Within r2SCAN meta-GGA, the (100) surface plane of La$_3$Co$_2$Zn$_2$ (C2/m) (Zn-terminated, with La beneath) is found to have a WF of 3.38 eV.
Y3Au3Bi4 (R3m) was studied in r2SCAN+rVV10, where its theoretical band-gap energy equals 0.00 eV.
beta-Mg$_2$Si (-1% biaxial strain in the (111) plane) was studied in r2SCAN0, where its atomic volume equals 20.6 Å³ per atom. As measured, unstrained Mg2Si (Fm-3m) has a volume of 21.34 Å³/atom (diffraction).
Within r2SCAN meta-GGA, the (111) surface plane of PaPt$_5$ (F$\bar{4}$3m) (Pt-terminated, with Pt and Pa beneath and, on the other side, terminated by 3 Pt, with Pa beneath) is found to have a mean E$_{surf}$ of 1.82 J m-2 and an average of the principal surface stresses (mean of both faces, tension positive) of 0.2 N/m.
Within r2SCAN+U, YFeCrO$_5$ (P2$_1$/c) is found to have an energy above the convex hull of 10 meV/atom and a crystal density of 5.15 g cm⁻³.
LaCoPN (P4/nmm) was studied in r2SCAN meta-GGA, where its average atomic basin volume of lanthanum from Bader analysis equals 19.1 Å3, its average atomic basin volume of cobalt from Bader analysis equals 11.4 Å3, its average atomic basin volume of phosphorus from Bader analysis equals 12.7 Å3 and its average atomic basin volume of nitrogen from Bader analysis equals 14.7 Å3.
Within r2SCAN+rVV10, C$_{18}$H$_{26}$N$_4$O$_{12}$Zn (P$\bar{1}$) is found to have a splitting of the top two valence bands of 0.32 eV.
Nb$_7$Pt (R$\bar{3}$m) was studied in optPBE-vdW, where its DOS within ~0.4 eV of E$_F$ equals 0.852 states/eV per atom.
Within r2SCAN meta-GGA, CuAg$_8$Ga$_2$ (C2/m) is found to have an EFG tensor eigenvalue V$_{zz}$ for Cu of 0.55 ×10²¹ V/m², an electric field gradient asymmetry η at the copper nucleus of 0.42, an unsigned quadrupole coupling constant (QCC) of Cu of 2.94 MHz, a highest zero-field quadrupole resonance frequency of the Cu nuclei of 1.51 MHz, an EFG tensor eigenvalue V$_{zz}$ for Ga of -2.26 ×10²¹ V/m² and an electric field gradient asymmetry η at the gallium nucleus of 0.07.
Mg$_3$Zn$_2$Ga$_4$ (C2/m) was studied in r2SCAN meta-GGA, where its avg. Bader charge (Mg) equals 1.57 e, its avg. Bader charge (Zn) equals -0.71 e and its avg. Bader charge (Ga) equals -0.83 e.
Within r2SCAN meta-GGA, Am$_2$Ti$_2$O$_5$S$_2$ (I4/mmm) is found to have an unsigned quadrupole coupling constant (QCC) of S of 0.642 MHz and a highest zero-field quadrupole resonance frequency of the S nuclei of 0.321 MHz.
Cs2HfW3O12 (C2) was studied in r2SCAN meta-GGA, where its formation energy per atom equals -2.65 eV atom⁻¹.
Within r2SCAN meta-GGA, Ag$_9$Zn (P4/m) (remark: doubtful: the k-mesh, or the interpolation on it, may be too coarse) is found to have a length of lattice vector a of 6.423 angstrom and a c-axis lattice parameter of 4.119 angstrom.
Within r2SCAN+rVV10, Rb4KCe3Se8 (R-3m) is found to have a spin polarisation of the current of 100 %.
Y3IrPd2Sn3 (P-62m) was studied in r2SCAN meta-GGA, where its elastic constant C$_{11}$ equals 177 GPa, its elastic constant C$_{12}$ equals 65.4 GPa, its elastic constant C$_{13}$ equals 96.8 GPa, its elastic constant C$_{33}$ equals 128 GPa and its elastic constant C$_{44}$ equals 54.9 GPa.
the trigonal MgBe$_2$N$_2$(0001)/rhombohedral ZnGeO$_3$(0001) heterointerface was studied in r2SCAN+rVV10 with HSE06 band edges, where its valence band offset E$_v$(MgBe$_2$N$_2$) − E$_v$(ZnGeO$_3$) equals 3.38 eV and its conduction band offset E$_c$(MgBe$_2$N$_2$) − E$_c$(ZnGeO$_3$) equals 4.34 eV.
TiV4Mo3 (P4/mmm) was studied in r2SCAN meta-GGA, where its average atomic basin volume of titanium from Bader analysis equals 11.0 Å3, its average atomic basin volume of vanadium from Bader analysis equals 11.9 Å3 and its average atomic basin volume of molybdenum from Bader analysis equals 19.2 Å3.
SrPu$_3$Br$_8$ (R$\bar{3}$m) was studied in r2SCAN+rVV10, where its magnetic moment at the Pu site equals 5.52 Bohr magnetons.
Within r2SCAN meta-GGA, the (11$\bar{2}$0) surface plane of TaCrAlC (P$\bar{6}$m2) (7.4 Å film) (remark: doubtful) is found to have a largest on-site spin moment of 2.736 Bohr magnetons.
Within r2SCAN+rVV10, TeSeF (P-1) (at 300 K) (remark: metallic, and in good metals electrons carry most of the heat; the lattice part leaves out scattering by electrons, so may be too high) is found to have an a-axis phonon thermal conductivity κ$_{ph}$ of 5.7 W/mK, a κ$_L$,b of 1.7 W/mK and a lattice thermal conductivity along [001] of 1.6 W/mK.
Within r2SCAN meta-GGA, MoReOs6 (P-6m2) is found to have a reflectivity at 58.4 nm (TDDFT) of 45.7 %, a reflectivity at 30.4 nm (TDDFT) of 1.25 %, an inverse absorption coefficient α⁻¹ at 58.4 nm from time-dependent density functional theory of 3.6 nm and an inverse absorption coefficient α⁻¹ at 30.4 nm from time-dependent density functional theory of 16.6 nm.
Within r2SCAN+U ΔSCF, scaled to measurement, NaCa$_3$Al$_5$SiO$_{13}$ (P1) is found to have an estimated energy of the first Ce³⁺ 4f–5d absorption band of 3.56 eV.
PbCPH6Cl3 (Pm) was studied in r2SCAN+rVV10, where its phonon cut-off frequency ν$_{max}$ equals 3146 cm^-1 and its highest longitudinal-optic mode frequency at the Brillouin zone centre equals 3146 cm^-1.
SrGe$_2$O$_5$ (C2/c) was studied in r2SCAN meta-GGA, where its theoretical band-gap energy equals 3.21 eV.